When CaO12P3SbTi (R3c) is calculated with r2SCAN, the shear modulus G is 32.5 GPa, the Young's modulus E is 86.3 GPa, the Poisson's ratio is 0.33, the density is 3.35 g/cc, the bulk modulus under hydrostatic loading is 83.8 GPa and the universal anisotropy index A^U is 1.1.
We ran r2SCAN on Tl3Yb8 (P-1) and found that its Yb-5d N(EF) per eV per Yb atom is 0.39, its Yb-4f N(EF) per eV per Yb atom is 0.60, its Tl-6s N(EF) per eV per Tl atom is 0.011 and its Tl-6p N(EF) per eV per Tl atom is 0.32.
We ran LDA on PbSiGe2 (Amm2) (remark: doubtful: it includes the strain energy of another functional's geometry) and found that its formation energy from the elements is 0.20 eV per atom.
When Cl3LiRa (Pnma) is calculated with r2SCAN0, the magnetic moment is 0.00 μ_B/atom.
When C2NbZr (C2/m) is calculated with r2SCAN, the volume per atom is 12.1 Å3/atom.
When TiWSi (Pnma) is calculated with r2SCAN, the average Bader volume per Ti atom is 10.4 Å^3, the average Bader volume per W atom is 18.1 Å^3 and the average Bader volume per Si atom is 17.0 Å^3.
We ran LDA on Ge2Rh2U (I4/mmm) (ε = +2.4% along [100], all other strain components zero) and found that its density of states within about 0.4 eV of the Fermi energy is 1.708 states/eV per atom, its highest spin moment of any atom is 1.860 μ_B, its E_strain is 7.530 meV/atom and its σ (uniaxial, tension positive) is 5.385 GPa.
When BIn2LaRu2 (P4/mmm) is calculated with r2SCAN, the L* is 71, the color coordinate a* is 2, the b* is -3 and the C* (CIELAB color) is 4.
We ran r2SCAN+U on Li2O6Ti3 (Fdd2) and found that its density is 3.86 g/cc and its energy relative to the most stable decomposition products is 20 meV/atom.
When Cu6PtRh (P4/mmm) is calculated with r2SCAN, the L* is 83, the color coordinate a* is 1, the b* is 4 and the C* (CIELAB color) is 5.
We ran r2SCAN on Ga5Al3As8 (R3m) and found that its lowest q = 0 optical phonon frequency ν_opt (minus sign if imaginary) is 33.69 1/cm, its directionally averaged lattice thermal conductivity κL at room temperature is 34.02 W/(m·K), its basal-plane (⊥ c) lattice thermal conductivity at room temperature is 39.27 W/(m·K), its c-axis component of the lattice thermal conductivity tensor at room temperature is 23.52 W/(m·K) and its mean κ_lat of the monoisotopic crystal at room temperature is 34.55 W/(m·K).
We ran r2SCAN on Hf2Mo3Ta (Cmm2) and found that its formation energy from the elements is 0.06 eV per atom.
We ran r2SCAN on CuHf4Pt (Cmmm) and found that its calculated electronic band gap Eg with SOC included is 0.00 eV.
When Ag vacancy in β-AgVO3 (Cm) (site 2a at 0.3 0 0.91, in equilibrium with the phases into which the crystal would decompose) is calculated with r2SCAN with HSE06 band edges (remark: further charges may be stable), the defect formation energy at the valence band maximum (q = +1) is 1.98 eV, the defect formation energy at the valence band maximum (q = 0) is 1.52 eV and the defect formation energy at the valence band maximum (q = -1) is 2.07 eV.
When BaCa2Pd (Cmcm) is calculated with r2SCAN, the density of electronic states at εF is 0.49 per eV per atom.
We ran r2SCAN+rVV10 on TaSe3 (P21/m) and found that its principal EFG component Vzz at the Ta site is 16.4 ×10²¹ V/m², its EFG asymmetry parameter η at the Ta site is 0.26, its magnitude of CQ(Ta) is 1260 MHz and its frequency of the uppermost Ta NQR line is 268 MHz.
We ran r2SCAN on the (331) surface of fluorite-type PtSn2 (Fm-3m) and found that its work function Φ is 4.42 eV.
We ran r2SCAN on NaTlSO4 (P31c) and found that its basal-plane hole effective mass is 10 m₀ and its mh* along c is 1.8 m₀.
When GeIn2NiO6 (R3) (T = 300 K) is calculated with r2SCAN+U, the lattice contribution to the thermal conductivity along a within one grain of size 100 nm is 5.9 W/(m·K), the b-axis κph within one 100 nm crystallite is 5.9 W/(m·K) and the κL ∥ c (within one 100 nm grain) is 5.2 W/(m·K).
When Co5IrPt6 (Immm) is calculated with r2SCAN, the n(Co 3d) per atom summed over filled states is 7.6, the mean energy of the filled cobalt 3d states measured from the Fermi level is -2.82 eV, the n(Ir 5d) per atom summed over filled states is 8.0, the mean energy of the filled iridium 5d states measured from the Fermi level is -3.22 eV, the n(Pt 5d) per atom summed over filled states is 9.0 and the mean energy of the filled platinum 5d states measured from the Fermi level is -3.84 eV.
When C22F14 (P2_1/c) ((010) in-plane biaxial strain of -2%) is calculated with r2SCAN+D3(BJ), the calculated VBM–CBM gap is 0.55 eV. When C22F14 (P21/c) is measured, the band gap is 2.5 eV (film, 10 nm).
We ran r2SCAN+rVV10 on C19H18O3 (P-1) and found that its E_above_hull is 230 meV/atom, its cohesive energy of the solid is 5.03 eV per atom and its density is 1.35 g/cc.
We ran PBEsol on Mg3SeTe2 (Immm) and found that its K0 is 54 GPa.
We ran HSE06 on a Zr(Y) center in O0.6Y0.4 glass (remark: this method missed its lab check; a learned potential made the glass; only 2 of 6 sites gave a value) and found that its standard deviation of the vertical -1 → 0 trap level above the valence band edge, taken over sites is 0.03 eV.